[r2SCAN+U+rVV10] Fe2(C2O4)(HPO4)2·4H2O [P2_1/c]: magnetization M = 0.00 Bohr magnetons per atom
[HSEsol] AlBiO6Te [P-31c]: magnetization M = 0.00 Bohr magnetons per atom
[r2SCAN+U] Sr6Cu2O9 [P4/mnc]: magnetization M = 0.00 Bohr magnetons per atom
[DFT (r2SCAN)] O8PtRbS2 [P-1]: magnetization M = 0.00 Bohr magnetons per atom
[DFT (r2SCAN)] FePtRh [Cmcm]: magnetization M = 1.42 Bohr magnetons per atom
[DFT (r2SCAN)] Si6Ti7Zr3 [P-62m]: magnetization M = 0.00 Bohr magnetons per atom
[DFT (r2SCAN)] AlRu2O6 [P321]: magnetization M = 0.00 Bohr magnetons per atom
[rev-vdW-DF2] Ge3Se2Te [P3m1]: magnetization M = 0.00 Bohr magnetons per atom
[DFT (r2SCAN)] Ni14SnTa [P4/mmm]: magnetization M = 0.00 Bohr magnetons per atom
[r2SCANh] SrInP [Pnma]: magnetization M = 0.00 Bohr magnetons per atom
[AM05] Cu2MnS4Sn [Fmm2]: magnetization M = 0.00 Bohr magnetons per atom [experiment: Cu2MnS4Sn (I-42m): saturation moment per atom 0.5875 μB (in a saturating field, 1.4 K, vibrating-sample magnetometry)]
[hybrid DFT (HSE06)] Ca2Ga2S3Se2 [P-3m1]: magnetization M = 0.00 Bohr magnetons per atom
[r2SCAN+rVV10] Ag2AuCl8Na [P2/m]: magnetization M = 0.00 Bohr magnetons per atom
[r2SCAN+rVV10] CoMgP4W2 [P2_1/m]: magnetization M = 0.00 Bohr magnetons per atom
[DFT (r2SCAN)] Ta3Sb [Pm-3n]: magnetization M = 0.00 Bohr magnetons per atom
[DFT (r2SCAN)] MnNi4 [I4/m]: magnetization M = 1.29 Bohr magnetons per atom [experiment: Ni0.8Mn0.2 (alloy): saturation moment per atom 0.43 μB (96 K, at elevated temperature, not extrapolated to 0 K, magnetization)]